First-principles data

r2SCAN+rVV10 gives Rb2UBr6 (#12) a magnetic moment of 0.0 μB/atom. PBE against the same mixture gives LiRhSiO4 (#74) (compare: mixture) an energy in PBE above the mixture of its competing phases of 35 meV per atom. In the lab, Ca5Pd6Ge6 (Im-3m) shows a volume of 19.88 Å³/atom (293 K, diffraction). a learned potential, at 300 K with vibrations, on a structure that the potential relaxed and DFT didn't gives Ca5Pd6Ge6 (Im-3m) a volume at 300 K with vibrations by a learned potential of 19.78 Å³ per atom. DFT-PBE predicts that V4SiB4 (#71) has a magnetic moment of 0.0 μB/atom. DFT-r2SCAN gives NbWS (#129) a volume of 17 Å³/atom. DFT-r2SCAN gives V2GaN (#194) a density of 6.68 g/cm³ and a cohesive energy of 5.10 eV/atom. EAM (force field) predicts that 2H-silver (+3% [1-100] uniaxial strain) has a lowest optical phonon at the zone centre (negative if imaginary) of 75.68 cm⁻¹. r2SCAN+U gives O1-nickel dioxide a theoretical band gap of 1.7 eV. DFT-PBEsol predicts that TaW2CN2 (P-6m2) has a lowest optical phonon at the zone centre (negative if imaginary) of 123.1 cm⁻¹, a resistivity from phonons at 300 K (in the basal plane) of 15.96 μΩ cm, a resistivity from phonons at 300 K (along c) of 14.20 μΩ cm, an electron-phonon coupling constant λ of 0.370 and an electrons' mean free path at 300 K of 8.582 nm. DFT-HSE06 predicts that SiP2 (silicon diphosphide) (#113) has a magnetic moment of 0.0 μB/atom. DFT-PBEsol gives W5Nb3 (#155) a resistivity at 300 K of 49 μΩ cm. DFT-r2SCAN gives Eu3NbO6 (#14) a magnetic moment of 2.0 μB/atom. r2SCAN+rVV10 predicts that AgBiCr2O8 (#82) has a magnetic moment of 0.0 μB/atom. r2SCANh gives BC8N (#44) a magnetic moment of 0.0 μB/atom. r2SCAN+D4 predicts that Bi2O2Te (bismuth oxytelluride) (#164) has a formation energy of -0.9 eV/atom. r2SCAN+rVV10 predicts that trigonal potassium hexafluorogermanate has a shear modulus of 20 GPa and a Young's modulus of 52 GPa. DFT (LDA) gives cubic zirconium nitride a density of states within about 0.4 eV of the Fermi level of 0.324 states/eV per atom. r2SCAN+U predicts that Ra2NdFeO5 (#46) has a density of 7.94 g/cm³ and an energy above competing phases of 30 meV/atom. DFT-PBEsol gives HfVO4 (#119) a magnetic moment of 0.2 μB/atom. DFT-PBE gives SrOsPtB2 (#43) a theoretical band gap of 0.0 eV. r2SCAN+rVV10 gives YHSe (#166) (spin-restricted) a volume of 22 Å³/atom. DFT-r2SCAN gives Y2Os2Al2B (#139) a formation energy of -0.6 eV/atom. DFT (LDA) predicts that TaVN (#156) has a volume of 12 Å³/atom. PBE+D3(BJ) gives BiSbS2I2 (Pmn21) a static dielectric constant of 44.